The first ionization energy is 393 kJ/mol for francium, 509 kJ/mol for radium, 519 kJ/mol for actinium and 609 kJ/mol for thorium.